* HgCuBrI in P3m1: TM (remark: doubtful: it includes the strain energy of another functional's geometry) energy of formation -0.11 eV per atom
* Sr$_2$Ca(BO$_3$)$_2$ in C2/m: r2SCAN energy of formation -3.11 eV per atom
* CaLaAlO$_4$ in I4mm: HSEsol energy of formation -3.40 eV per atom
* C18H10F8N2O2 in C2/c: r2SCAN+rVV10 energy of formation -0.50 eV per atom
* InGa$_4$P$_5$ in Cm: PBEsol energy of formation -0.35 eV per atom
* HgMn(SCN)$_4$ in I-4: r2SCAN energy of formation 0.05 eV per atom
* Li$_2$Ba$_2$Cd in Immm: r2SCAN energy of formation -0.14 eV per atom
* CaPr$_2$ErZn$_2$ in P4/mmm: r2SCAN energy of formation -0.23 eV per atom
* Ru2Al3 in I4/mmm: r2SCAN+SOC energy of formation -0.77 eV per atom
* CoAlF6 in P-1: r2SCAN+U energy of formation -2.99 eV per atom
* V4Te3Se5 in Pm: r2SCAN energy of formation -0.55 eV per atom
* disodium diuranate in C2/m: r2SCAN energy of formation -3.02 eV per atom [measured: Na2U2O7 (P21/c): formation enthalpy = -3204 kJ/mol (at 298 K, by solution calorimetry)]